Simulation summary

According to WC, rock-salt TiC [#225] has a volume of 9.9 Å³/atom. Measurements on it find a volume of 10.13 Å³/atom (diffraction).